Crystal	Space group	System	Method	Remark	Top optical phonon [cm⁻¹]	measured
BaO	P6$_3$/mmc	-	PBEsol	without LO-TO splitting	253	BaO (Fm-3m): highest zone-centre phonon 146 cm⁻¹ (infrared TO mode)
Sr$_3$Zn$_3$BiAs$_2$H$_3$	R3	-	PET-OMat-S (machine-learned potential)	without LO-TO splitting	1181	-
CdZn3Se4	R3m	-	PET-OMat-S (machine-learned potential)	without LO-TO splitting	224	-
hcp Au	P6$_3$/mmc	-	LDA	without LO-TO splitting	153	-
NiGaCr$_4$S$_8$	F$\bar{4}$3m	-	r2SCAN	without LO-TO splitting	396	-
infinite-layer CaCuO$_2$	-	+1.5% uniaxial strain along [110]	PBEsol	without LO-TO splitting	585	CaCuO2 (infinite-layer, P4/mmm): highest zone-centre phonon 573 cm⁻¹ (film, 300 K, infrared reflectivity)
La$_2$Cu$_2$O$_2$SeS	P4mm	-	r2SCAN	without LO-TO splitting	456	-
Ti$_3$Cu$_2$In$_3$	P$\bar{6}$2m	-	PBEsol	without LO-TO splitting	237	-
Cs$_2$As$_2$OF$_{10}$	P2$_1$/m	-	r2SCAN	has imaginary modes; without LO-TO splitting	847	-
K$_2$Sb$_2$SSe$_3$	P1	-	SevenNet-l3i5 (machine-learned potential)	without LO-TO splitting	293	-
CsYZnTe$_3$	Cmcm	-	r²SCAN+rVV10	without LO-TO splitting	198	-
Tl$_3$AsSe$_3$	R3m	at 1 GPa	r2SCAN	without LO-TO splitting	245	-
AgIrF$_7$	Pnma	-	PBEsol+U	without LO-TO splitting	700	-
Sr$_6$AsN	C2/m	-2% uniaxial strain along [100]	r2SCAN	without LO-TO splitting	279	-
Na$_2$MgSnSe$_4$	I$\bar{4}$	-	r²SCAN+D3(BJ)-ATM	without LO-TO splitting	306	-
CClF3	Cmc21	at 4 GPa	HSE06+D3	without LO-TO splitting	1212	-
LaMgNi$_2$Ga$_2$	P$\bar{3}$m1	at 3 GPa	PBEsol	without LO-TO splitting	317	-
melilite-type Ba$_2$MnSi$_2$O$_7$	-	-	r²SCAN+U	without LO-TO splitting	989	-
Ag$_3$H$_2$F	I4/mmm	-	SevenNet-0 (machine-learned potential)	without LO-TO splitting	1422	-
wurtzite MgSe	P63mc	-1.5% biaxial strain in the (10-10) plane	PET-OMat-S (machine-learned potential)	without LO-TO splitting	285	-
ZrTiNi$_2$Si$_2$	P$\bar{4}$m2	-	SevenNet-l3i5 (machine-learned potential)	without LO-TO splitting	354	-
GeBiGaTe$_4$	C2/m	-	rVV10	without LO-TO splitting	149	-
AgAsF$_6$	P$\bar{3}$1c	-	r2SCAN	without LO-TO splitting	730	-
BaTi$_6$O$_{13}$	P$\bar{1}$	-	r2SCAN	without LO-TO splitting	848	-
La$_2$CuInS$_5$	Cmc2$_1$	-	r2SCAN	without LO-TO splitting	319	-
SrScAu$_2$Ga$_2$	P$\bar{3}$m1	-	HSE06	without LO-TO splitting	222	-
Ti2SiSbTe2	P-4m2, tetragonal	-	LDA	without LO-TO splitting	293	-
Ni$_3$Sb$_4$O$_6$F$_6$	I$\bar{4}$3m	-	r²SCAN+U	has imaginary modes; without LO-TO splitting	721	-
VFeRhPt	Pmmm	-	r2SCAN	doubtful; without LO-TO splitting	220	-
Ga2AsSb	P3m1	-	r2SCAN	without LO-TO splitting	256	-
Ca$_2$ZnNi$_2$	Immm	-0.8% biaxial strain in the (100) plane	HSEsol	without LO-TO splitting	218	-
Sn3SeTe2	P-3m1	on the lattice of Ge3SeTe2	LDA	without LO-TO splitting	181	-